First-principles data

Ca3 Pb1 [#221] by DFT (PBE) → volume per atom 33 Å^3/atom
Y2Ru2BeB3 [Pc] by r2SCAN meta-GGA → volume per atom 13 Å^3/atom
Be3 F10 K2 Li2 [#43] by r2SCAN+rVV10 → volume per atom 13 Å^3/atom
H4 K2 Pd1 [#139] by rev-vdW-DF2 → volume per atom 18 Å^3/atom
Ge5 Li4 O12 [#24] by r2SCAN meta-GGA → volume per atom 10 Å^3/atom; vs expt.: Ge5 Li4 O12 (P-1): volume 9.88 Å³/atom (diffraction)
ScInAlN3 [P3m1] by DFT (PBEsol) → volume per atom 11 Å^3/atom
H3 Ni1 Yb1 [#221] by r2SCAN meta-GGA → volume per atom 8 Å^3/atom
rock-salt strontium monosulfide by DFT (PBE) → volume per atom 28 Å^3/atom; vs expt.: volume 27.14 Å³/atom (diffraction)